compound & symmetry & case & measured & functional & remark & result \\
\hline
CsCl-type cobalt monosilicide (CoSi) & No. 221 & ε$_{biax}$ = -0.75% in the (001) plane & CoSi (P213): Sommerfeld coefficient = 1 mJ/(mol K²) (at a low temperature, from the heat capacity, on a single crystal) & PBEsol+DMFT & - & Sommerfeld constant 6.602 mJ/(mol K²) \\
tetragonal RhPd$_{2}$Be$_{3}$ & No. 123 & - & - & DFT-r2SCAN & - & energy above hull (E$_{hull}$) 0.0 meV atom⁻¹; cohesive energy E$_{c}$ 4.83 eV per atom; total DOS at the Fermi energy 0.13 per eV per atom; unrenormalized Sommerfeld coefficient γ$_{0}$ 1.86 mJ/(mol K²); volumetric mass density 8.69 g/cm³ \\
monoclinic Na$_{3}$YbF$_{7}$ & No. 8 & - & - & DFT-r2SCAN & - & energy above hull (E$_{hull}$) 27 meV atom⁻¹; cohesive energy E$_{c}$ 4.15 eV per atom; total DOS at the Fermi energy 0.19 per eV per atom; unrenormalized Sommerfeld coefficient γ$_{0}$ 5.1 mJ/(mol K²); volumetric mass density 4.09 g/cm³; heat of formation with spin-orbit effects included -3.132 eV per atom \\
SrNiCuSi & R3m & - & - & DFT-r2SCAN & - & energy above hull (E$_{hull}$) 6 meV atom⁻¹; cohesive energy E$_{c}$ 4.16 eV per atom; total DOS at the Fermi energy 0.41 per eV per atom; unrenormalized Sommerfeld coefficient γ$_{0}$ 3.88 mJ/(mol K²); volumetric mass density 5.23 g/cm³ \\
monoclinic Hf$_{2}$Ti$_{4}$Al$_{3}$C$_{3}$ & No. 15 & - & - & DFT-r2SCAN & - & energy above hull (E$_{hull}$) 0.0 meV atom⁻¹; cohesive energy E$_{c}$ 6.23 eV per atom; total DOS at the Fermi energy 0.35 per eV per atom; unrenormalized Sommerfeld coefficient γ$_{0}$ 9.8 mJ/(mol K²); volumetric mass density 6.35 g/cm³; heat of formation with spin-orbit effects included -0.803 eV per atom \\
orthorhombic ZrMoSi$_{4}$C$_{6}$ & No. 25 & - & - & PBEsol+DMFT & - & Sommerfeld constant 4.91 mJ/(mol K²) \\
rhombohedral Ti$_{3}$WC$_{4}$ & No. 166 & - & - & r²SCAN+DMFT at 600 K with a fixed double counting & - & DMFT magnetic-ion character of the band-edge states (lesser of the two edge values, 0 if there is no gap or a broad band defines it) 0.00 %; electronic heat capacity coefficient by DMFT 4.08 mJ/(mol K²) \\
tetragonal Nb$_{4}$O$_{5}$ & No. 137 & - & - & PBEsol+DMFT & - & Sommerfeld constant 4.743 mJ/(mol K²) \\
amorphous Co$_{50}$Nb$_{20}$Ni$_{15}$Si$_{15}$ alloy & - & - & - & DFT-r2SCAN & a learned potential made the glass; some cells are partly ordered & vibrational entropy (300 K) 3.49 k_B per atom; vibrational zero-point energy 38.8 meV atom⁻¹ \\
LaMg2In3 & P63/mmc & - & - & DFT-r2SCAN & - & energy above hull (E$_{hull}$) 58 meV atom⁻¹; cohesive energy E$_{c}$ 2.79 eV per atom; total DOS at the Fermi energy 0.49 per eV per atom; unrenormalized Sommerfeld coefficient γ$_{0}$ 6.90 mJ/(mol K²); volumetric mass density 5.70 g/cm³ \\
orthorhombic Ba$_{4}$Zn$_{3}$Ge & No. 25 & - & - & DFT-r2SCAN & - & energy above hull (E$_{hull}$) 71 meV atom⁻¹; cohesive energy E$_{c}$ 2.36 eV per atom; total DOS at the Fermi energy 0.71 per eV per atom; unrenormalized Sommerfeld coefficient γ$_{0}$ 13.44 mJ/(mol K²); volumetric mass density 4.81 g/cm³ \\
monoclinic YAu$_{4}$Zn & No. 12 & - & - & DFT-r2SCAN & - & energy above hull (E$_{hull}$) 68 meV atom⁻¹; cohesive energy E$_{c}$ 3.73 eV per atom; total DOS at the Fermi energy 0.35 per eV per atom; unrenormalized Sommerfeld coefficient γ$_{0}$ 4.98 mJ/(mol K²); volumetric mass density 13.33 g/cm³; heat of formation with spin-orbit effects included -0.524 eV per atom \\
hexagonal Hf$_{3}$CoAl$_{3}$Si$_{2}$ & No. 189 & - & - & DFT-r2SCAN & - & energy above hull (E$_{hull}$) 42 meV atom⁻¹; cohesive energy E$_{c}$ 5.51 eV per atom; total DOS at the Fermi energy 0.43 per eV per atom; unrenormalized Sommerfeld coefficient γ$_{0}$ 9.18 mJ/(mol K²); volumetric mass density 8.45 g/cm³; heat of formation with spin-orbit effects included -0.632 eV per atom \\
amorphous Si77N23 at 2.402 g/cm³ & - & - & - & r²SCAN+rVV10 & a learned potential made the glass & vibrational entropy (300 K) 2.01 k_B per atom; vibrational zero-point energy 76.4 meV atom⁻¹ \\
Fe3Cu4 & R3 & on the lattice of Fe3Ni4 & - & PBEsol+DMFT & - & Sommerfeld constant 140.84 mJ/(mol K²) \\
Sr2Cu2Ga3 & C2/m & - & - & DFT-r2SCAN & - & energy above hull (E$_{hull}$) 87 meV atom⁻¹; cohesive energy E$_{c}$ 3.17 eV per atom; total DOS at the Fermi energy 0.36 per eV per atom; unrenormalized Sommerfeld coefficient γ$_{0}$ 5.95 mJ/(mol K²); volumetric mass density 5.22 g/cm³ \\
hexagonal Y$_{3}$Rh$_{2}$PtIn$_{3}$ & No. 189 & - & - & PBEsol+DMFT & - & Sommerfeld constant 11.907 mJ/(mol K²) \\
VAs2O7 & P21 & - & - & r²SCAN+U & - & phonon entropy at 50 K 14 J/(mol K); phonon entropy at 100 K 46 J/(mol K); phonon entropy at 200 K 117 J/(mol K); phonon entropy at 298 K 180 J/(mol K); phonon entropy at 600 K 321 J/(mol K); phonon entropy at 1000 K 440 J/(mol K) \\
TiCo5 & Cmmm & - & - & PBEsol+DMFT & - & Sommerfeld constant 59.976 mJ/(mol K²) \\
cubic trivanadium silicide (V3Si) & - & - & Sommerfeld coefficient = 56 mJ/(mol K²) (A15, unirradiated, derived from upper critical field slope, Hc2 slope and resistivity) & PBEsol+DMFT & - & Sommerfeld constant 24.824 mJ/(mol K²) \\
tetragonal VAgAl$_{2}$ & No. 123 & (110) facet, 3.9 Å thick layer & - & PBEsol+DMFT & - & Sommerfeld constant 7.608 mJ/(mol K²) \\
monoclinic Ag$_{13}$Al$_{5}$ & No. 6 & - & - & DFT-r2SCAN & - & energy above hull (E$_{hull}$) 14 meV atom⁻¹; cohesive energy E$_{c}$ 3.12 eV per atom; total DOS at the Fermi energy 0.22 per eV per atom; unrenormalized Sommerfeld coefficient γ$_{0}$ 9.2 mJ/(mol K²); volumetric mass density 8.54 g/cm³ \\
orthorhombic LaRh$_{3}$SnB & No. 63 & - & - & DFT-r2SCAN & - & energy above hull (E$_{hull}$) 86 meV atom⁻¹; cohesive energy E$_{c}$ 5.62 eV per atom; total DOS at the Fermi energy 0.36 per eV per atom; unrenormalized Sommerfeld coefficient γ$_{0}$ 5.10 mJ/(mol K²); volumetric mass density 8.63 g/cm³; heat of formation with spin-orbit effects included -0.668 eV per atom \\
BaAg2GeSeS3 & P1 & - & - & r²SCAN+rVV10 & - & constant-volume heat capacity at 50 K 81.6 J/(mol K); constant-volume heat capacity at 100 K 132.8 J/(mol K); constant-volume heat capacity at 200 K 173.6 J/(mol K); constant-volume heat capacity at 298 K 186.4 J/(mol K); constant-volume heat capacity at 600 K 196.0 J/(mol K); constant-volume heat capacity at 1000 K 198.4 J/(mol K) \\
orthorhombic MgAl$_{2}$Nb$_{4}$O$_{10}$ & No. 58 & - & - & r²SCAN, quasi-harmonic to first order, at constant pressure, with the electrons' part, if any & - & C$_{p}$(300 K) from r2SCAN 299 J/(mol K) \\
rhombohedral V$_{6}$Mo & No. 148 & - & - & DFT-r2SCAN & - & energy above hull (E$_{hull}$) 16 meV atom⁻¹; cohesive energy E$_{c}$ 4.85 eV per atom; total DOS at the Fermi energy 1.34 per eV per atom; unrenormalized Sommerfeld coefficient γ$_{0}$ 22.05 mJ/(mol K²); volumetric mass density 7.02 g/cm³ \\
tetragonal lithium cyanamide (Li2CN2) & No. 139 & - & - & DFT-r2SCAN & - & phonon entropy at 50 K 3.0 J/(mol K); phonon entropy at 100 K 13.0 J/(mol K); phonon entropy at 200 K 42.0 J/(mol K); phonon entropy at 298 K 70.0 J/(mol K); phonon entropy at 600 K 135.5 J/(mol K); phonon entropy at 1000 K 191.5 J/(mol K) \\
a-Ge$_{21}$Sb$_{6}$Se$_{73}$ & - & - & - & r²SCAN+rVV10 & a learned potential made the glass & vibrational entropy (300 K) 4.98 k_B per atom; vibrational zero-point energy 27.0 meV atom⁻¹ \\
tetragonal Y$_{2}$Ni$_{4}$AuAs$_{3}$ & No. 115 & - & - & DFT-r2SCAN & - & energy above hull (E$_{hull}$) 87 meV atom⁻¹; cohesive energy E$_{c}$ 4.64 eV per atom; total DOS at the Fermi energy 0.55 per eV per atom; unrenormalized Sommerfeld coefficient γ$_{0}$ 13.0 mJ/(mol K²); volumetric mass density 8.57 g/cm³; heat of formation with spin-orbit effects included -0.752 eV per atom \\
monoclinic Ca$_{2}$Mn$_{2}$C$_{3}$ & No. 12 & - & - & DFT-r2SCAN & - & energy above hull (E$_{hull}$) 109 meV atom⁻¹; cohesive energy E$_{c}$ 4.87 eV per atom; total DOS at the Fermi energy 0.34 per eV per atom; unrenormalized Sommerfeld coefficient γ$_{0}$ 5.60 mJ/(mol K²); volumetric mass density 4.07 g/cm³ \\
TiNb4Rh5 & P4/mmm & - & - & DFT-r2SCAN & - & energy above hull (E$_{hull}$) 23 meV atom⁻¹; cohesive energy E$_{c}$ 6.29 eV per atom; total DOS at the Fermi energy 0.73 per eV per atom; unrenormalized Sommerfeld coefficient γ$_{0}$ 17.3 mJ/(mol K²); volumetric mass density 10.04 g/cm³ \\
tetragonal Mg$_{5}$Sn$_{4}$Bi & No. 123 & - & - & DFT-r2SCAN & - & energy above hull (E$_{hull}$) 149 meV atom⁻¹; cohesive energy E$_{c}$ 2.46 eV per atom; total DOS at the Fermi energy 0.37 per eV per atom; unrenormalized Sommerfeld coefficient γ$_{0}$ 8.8 mJ/(mol K²); volumetric mass density 5.54 g/cm³; heat of formation with spin-orbit effects included -0.062 eV per atom \\